Sc2GeSe4 (#227), small hole polaron by r²SCAN+rVV10 (remark: no self-trapped carrier was found) → polaron self-trapping energy 0.00 eV
Cu3Sr2O4Br2 (#139), T = 300 K by r2SCAN → phonon thermal conductivity in the a direction inside one 100 nm grain 3.9 W m-1 K-1, b-axis lattice thermal conductivity of a single 100 nm grain 3.9 W m-1 K-1, intragrain lattice thermal conductivity along c for a grain size of 100 nm 0.88 W m-1 K-1
a-Al3NO3, carbon atom occupying a nitrogen site, arithmetic mean over sites by HSE06 (remark: this method failed its lab check in oxides; a learned potential made the glass) → effective Hubbard U in charge state +1 0.63 eV, effective Hubbard U in charge state 0 0.34 eV
Zn4TeSe3 (P-43m), holes by HSE06 + spin-orbit coupling → Seebeck coefficient S at T = 600 K and doping concentration 1e+18 cm⁻³ 579 μV K⁻¹, Seebeck coefficient S at T = 600 K and doping concentration 1e+19 cm⁻³ 382 μV K⁻¹, Seebeck coefficient S at T = 600 K and doping concentration 1e+20 cm⁻³ 196 μV K⁻¹, Seebeck coefficient S at T = 600 K and doping concentration 1e+21 cm⁻³ 74 μV K⁻¹
Be2Hg3S5 (#160) by HSE06 → cell volume per atom 21 Å³ per atom
Y2NiMnO6 (YNMO) (#14) by r²SCAN+U → net magnetization 0.5 μB/atom [expt.: saturation moment per atom 0.497 μB (polycrystal, 5 K, magnetization up to 5 T)]
BiInTaO6 (P42nm) by HSE06 → theoretical E_g (with SOC) 0.00 eV
Mn2NiO8 (#147) by r²SCAN+U+rVV10 → electron DOS effective mass 2.0 m0, N_c at 300 K 6.9e+19 cm^-3, gap to the next-higher conduction band in the same spin channel 0.37 eV, energy separation to the opposite-spin conduction band minimum 0.23 eV, valence-band hole effective mass 2.3 m0, effective hole mass for density of states calculations 4.3 m0
Hf2SnC (hafnium tin carbide) (#160) by r2SCAN → Im ε_inter at ħω = 3 eV 16, Im ε_inter at ħω = 5 eV 11
Ba3As14 (#14), sulfur atom occupying an arsenic lattice site, on the 4e position, fractional coordinates 0.39, 0.56, 0.82 by r²SCAN+rVV10 with HSE06 band edges → unpaired-spin count for q = +1 0.00, unpaired-spin count for q = 0 1, unpaired-spin count for q = -1 0.00
Sn2ZnBeAs4 (#82), at the lattice parameters of BeCdSn2As4 by rSCAN → theoretical direct gap E_g,dir 0.509 eV
AlZr4C3 (#194) by PBEsol → density 5.95 g/cm^3, E_compound − E_competing phases 7 meV/atom, density of states at the Fermi energy 0.21 per eV per atom
BaSbO(BO3) (Pnma), Te on Sb's site, in the growth that favours it most by r²SCAN with HSE06 band edges → defect formation energy at mid-gap 1.30 eV
CdPbSTe (#160) by r2SCAN → wavenumber of the lowest-lying optical phonon at the Brillouin zone centre (negative if imaginary) 40.45 cm⁻¹
RbPa2Se5 (Immm) by HSE06 → theoretical VBM–CBM gap 0.0 eV
MnNiCa3O6 (#167) by PBEsol (remark: not the ground state) → cell volume per atom 11 Å³ per atom